First-principles data

[DFT-r2SCAN] orthorhombic Ba6F26Mg7 (No. 71), (123) face, outermost layer half a layer of F, subsurface F, 2 F, F, half a layer of F and MgF5, from the bulk band edges: CBM depth below vacuum = 0.53 eV
[HSE06 + spin-orbit coupling] orthorhombic AuITe2 (No. 51): intrinsic Seebeck coefficient at 300 K = 5 μV/K, intrinsic Seebeck coefficient at 600 K = 14 μV/K, intrinsic Seebeck coefficient at 900 K = 18 μV/K
[DFT-r2SCAN] tetragonal BCoTm (No. 129): heat of formation = -0.49 eV per atom
[DFT-r2SCAN] ScTiPt2 (Cmcm): average volume per atom = 17.2 Å³/atom
[DFT-r2SCAN] Zr6CoAs2 (P-62m): room-temperature resistivity = 61.8 micro-ohm cm
[DFT-PBEsol] SrHfPt (P4/nmm): wavenumber of the lowest-lying optical phonon at the Brillouin zone centre (negative if imaginary) = 65.39 cm-1, basal-plane ρe-ph at 300 K = 20.67 micro-ohm cm, phonon resistivity ρph parallel to c at T = 300 K = 169.2 micro-ohm cm, λe-ph = 0.299, average distance an electron travels between collisions at 300 K = 6.631 nm
[r2SCAN+rVV10] a-GeTeSe (atomic ratio Ge:Te:Se = 7:31:62) (remark: a learned potential made the glass): mass density ρm = 4.824 g cm⁻³, Young modulus = 16.562 GPa, mean coordination number (MCN) = 2.213, avg. bond length = 2.512 Å, ΔE_form = 0.033 eV per atom
[DFT-r2SCAN] Mg3BN3 (P4/mmm), +1% uniaxial strain along [001]: average volume per atom = 10.7 Å³/atom [measured: unstrained Mg3BN3 (P63/mmc): volume = 12.46 Å³/atom (diffraction)]
[DFT-r2SCAN] monoclinic CrCuS3Sr (No. 11), absolute temperature 600 K: cubic-to-harmonic force ratio in percent at classical thermal displacements = 27, 4ph percentage of the scattering rate of heat-carrying modes = 15, percentage contribution of tunneling to thermal conductivity = 17
[MACE-MPA-0 (machine-learned potential)] monoclinic Bi2FInO4 (No. 12): average volume per atom = 14.5 Å³/atom
[r2SCAN+rVV10] I-42d ZnSnAs2(110) on Pnma CaH2(100): interfacial work of separation = 0.939 J/m2, closest atomic contact across the interface = 1.57 Å, interface dipole = 1.07 eV
[r2SCAN+rVV10 with HSE06 band edges] vertical Mo0.25W0.75S2/WTeS heterostructure of monolayers (remark: this method failed a lab check: barrier for holes): hole barrier from WTeS into Mo0.25W0.75S2 = -0.049 eV
[DFT-r2SCAN] BaZn2O3 (Immm): ε∞ = 4.37, ε0 − ε∞ = 20.1, optical index n = 2.09, optical birefringence = 0.008, electronic zero-frequency reflectivity R(0) = 0.124, electronic polarizability = 10.1 Å³ per formula unit
[PET-OMat-S (machine-learned potential)] B2 CoFe (No. 221), biaxially strained by -2% in the (111) plane: wavenumber of the lowest-lying optical phonon at the Brillouin zone centre (negative if imaginary) = 234.6 cm-1
[DFT-r2SCAN] monoclinic O9P2Sr2Ti (No. 9), absolute temperature 600 K: 50% thermal conductivity accumulation frequency at 100 nm grain size = 97 cm-1, 90% thermal conductivity accumulation frequency at 100 nm grain size = 727 cm-1
[DFT-r2SCAN] orthorhombic MgSe4SnSr (No. 43): cohesive energy = 3.70 eV per atom